r2SCAN run on Ca3MoN4 (Pmn2_1, No. 31) finished: nearest neighbours (Mo–N) = 1.82 Å, nearest neighbours (Ca–N) = 2.25 Å
GW (G0W0 from HSE06) run on calcium metastannate (R-3, No. 148) finished: theoretical widest gap near the Fermi level = 5.588 eV, theoretical gap between filled and empty levels = 5.588 eV [experimental value: band gap 4.4 eV (powder, optical absorption)]
r2SCAN run on Sc3TaNb2C6 (C2/m, No. 12) finished: mean Bader basin volume (Sc) = 9.0 Å³, mean Bader basin volume (Ta) = 10.9 Å³, mean Bader basin volume (Nb) = 10.9 Å³, mean Bader basin volume (C) = 13.6 Å³
r2SCAN+rVV10 run on Al5Sb3Te3 (Pmm2, No. 25), at 600 K finished: lattice thermal conductivity = 3.5 W/(m K), isotopically pure lattice thermal conductivity = 3.6 W/(m K), lattice thermal conductivity in 100 nm grains = 2.5 W/(m K), lattice thermal diffusivity = 2.7 mm²/s, isochoric heat capacity = 1.32 MJ/(m³ K), heat capacity weighted anharmonic linewidth percent of frequency = 1.3
r2SCAN run on Er2CoAl3 (P6_3/mmc, No. 194) (remark: metallic, and in good metals electrons carry most of the heat) finished: bulk over shear modulus = 1.40, longitudinal sound speed = 5.00 km/s, transverse sound speed = 3.03 km/s, mean sound speed = 3.35 km/s, Debye temperature = 378 K, minimum lattice thermal conductivity = 0.89 W/(m K)
r2SCAN run on Ra2AmSbO6 (R-3m) finished: mean Bader basin volume (Ra) = 26.1 Å³, mean Bader basin volume (Am) = 16.7 Å³, mean Bader basin volume (Sb) = 9.0 Å³, mean Bader basin volume (O) = 14.0 Å³
r2SCAN+rVV10 run on C23H32O6 (P1, No. 1) finished: elastic constant (C45) = -1.2 GPa, elastic constant (C46) = 1.3 GPa, elastic constant (C56) = -0.5 GPa
r2SCAN run on Ni4Sn (Imma, No. 74) finished: net magnetic moment = 0.28 μB per atom
LAK run on cubic strontium difluoride finished: volume = 16.4 Å³ per atom [experimental value: volume 15.54 Å³/atom (diffraction)]
r2SCAN run on RbCu4Se3 (P4/mmm, No. 123) finished: mean Bader basin volume (Rb) = 26.4 Å³, mean Bader basin volume (Cu) = 13.7 Å³, mean Bader basin volume (Se) = 26.7 Å³
r2SCAN run on Ca3Ir6P5 (Pmmn) finished: volume = 16.4 Å³ per atom
r2SCAN run on MgBe2Se3 (Cc) finished: gap slope with pressure = -30.8 meV/GPa, theoretical gap slope with log volume = 2.07 eV, theoretical least direct gap slope with log volume = 1.80 eV, hydrostatic bulk modulus = 67.0 GPa
r2SCAN run on CaMg7Cu5 (Imm2, No. 44) finished: width of hyperbolic range = 0.00 eV, mean interband ε2 from 800 to 2500 nm = 47
r2SCAN+rVV10 run on amorphous Al60Si40 oxynitride with 8% N (remark: a learned potential made the glass) finished: density = 2.85 g/cm³
r2SCAN+rVV10 run on Al2P4S13 (P-1, No. 2) finished: elastic constant (C24) = -10.1 GPa, elastic constant (C25) = 0.0 GPa, elastic constant (C26) = 9.1 GPa, elastic constant (C34) = -1.4 GPa, elastic constant (C35) = 9.3 GPa, elastic constant (C36) = -5.2 GPa
r2SCAN+rVV10 run on Ga4AlSb5 (R3m) finished: bulk modulus = 56 GPa